Compound	Space group	System	lab value	Theory	Remark	ΔHf [eV atom⁻¹]
Ag2Cd2Cs2SeTe3	C2	-	-	r²SCAN+D3(BJ)-ATM	-	-0.8
SrNb2O5	I-4m2	-	-	r2SCAN	-	-3.0
Cl6CsMoTl2	P21/c	-	-	r²SCAN+U+rVV10	-	-1.5
Au2Cu2SbSn	I4mm	-	-	LDA	doubtful: it includes the strain energy of another functional's geometry	-0.1
MoTe2	P63/mmc	-	MoTe2 (P21/m): formation enthalpy -84 kJ/mol (powder, 298.15 K, quoted from O'Hare and Hope)	HSE06+D3	-	-0.3
Cl2Se2Sn3	C2/m	-	-	r²SCAN+rVV10	-	-0.7
MoPt3	I4/mmm	-	-	HSE06	doubtful: it includes the strain energy of another functional's geometry	-0.3
LaAsTe	Pnma	-	-	PET-MAD-S 1.6 (machine-learned potential)	-	-1.5
pyrochlore Hf2O7Y2	-	-	-	r2SCAN	-	-3.9
Ga5Si	P-62m	-	-	PBEsol	-	0.1
VRuPt2	P4/mmm	-	-	r2SCAN	-	-0.4
Be2HgS4Zn	I-42m	-	-	r2SCAN	-	-0.8
HgMgSe4Zn2	I-42m	-	-	r²SCAN+rVV10	-	-0.8
Cu4InLa	Cmmm	-	-	PET-OMat-S (machine-learned potential)	-	-0.2
Sr9As4S15	R3m	-	-	r²SCAN+rVV10	-	-1.7
Pt2Si	I4/mmm	-	formation enthalpy -0.73719 eV/atom	vdW-DF2	-	-0.5
InS2Ti	R-3m	-	-	r2SCAN	-	-1.2
ZnSnS3	R-3	-	-	BEEF-vdW	doubtful: it includes the strain energy of another functional's geometry	-0.5
SrCa2Mg2	P4/mbm	-	-	r2SCAN	-	0.0
BaHoLiTe3	Cmcm	-	-	r²SCAN+rVV10	-	-1.7
H4Mg2Ru	Cmcm	-	-	r2SCAN	-	-0.4
Ru0.062Ba0.938O	Fm-3m	substitutionally disordered alloy	-	r2SCAN	-	-2.6
BaSrH2Br4	P1	P1 order with 58% unlike pairs	-	HSE06	-	-1.8
BiCu2O3	C2/m	-	-	r²SCAN+U	-	-0.9
Be2BrCl2CsI3Li	P1	-	-	r²SCAN+rVV10	-	-1.4
GaNb5	Cmmm	-	-	r2SCAN	-	-0.1
In16ReTi47	Cm	-	-	PBEsol	-	-0.2
Co2Fe3Pt5	P2/m	-	-	BEEF-vdW	-	-0.2
FeLiSiV	F-43m	-	-	r2SCAN	-	-0.3
HgSe2Te2Zn3	R3m	-	-	WC	doubtful: it includes the strain energy of another functional's geometry	-0.4
GeNi2SiTi2	P21/m	(2+2) SL	-	r2SCAN	-	-0.8
Cr3W	Immm	-	-	PET-OMat-S (machine-learned potential)	-	0.1